Crystal & Symmetry & Method & Calculated bandgap energy [eV] & measured \\
\hline
Cs$_{3}$Ce$_{2}$PuSe$_{6}$ & C2/m & HSE06 & 2.34 & - \\
Ba$_{3}$Lu$_{4}$O$_{9}$ & R3 & B3PW91 & 5.33 & band gap = 5.64 eV (powder, diffuse reflectance) \\